DFT results

Compound  Symmetry  Functional  Average volume per atom [A^3/atom]  lab value
CoPt  P4/nmm  DFT-LDA  12.6  CoPt (P4/mmm): volume = 13.34 Å³/atom (diffraction)
triclinic K2Se5S4  P1, triclinic  r2SCAN+rVV10  29.0  -
rhombohedral PbNiC2O6  R-3m, rhombohedral  DFT (PBEsol)  11.3  -
monoclinic Bi3O4F  C2, monoclinic  r2SCAN meta-GGA  17.6  -
Ni2CoCuSn4  P-3m1  DFT-LDA  16.7  -
monoclinic Ca2Au  C2/m, monoclinic  r2SCAN meta-GGA  30.9  -
triclinic C24H18CuN8O2  P-1, triclinic  r2SCAN+rVV10  9.4  -
hexagonal TiAuSn  P6_3mc, hexagonal  r2SCAN meta-GGA  19.7  -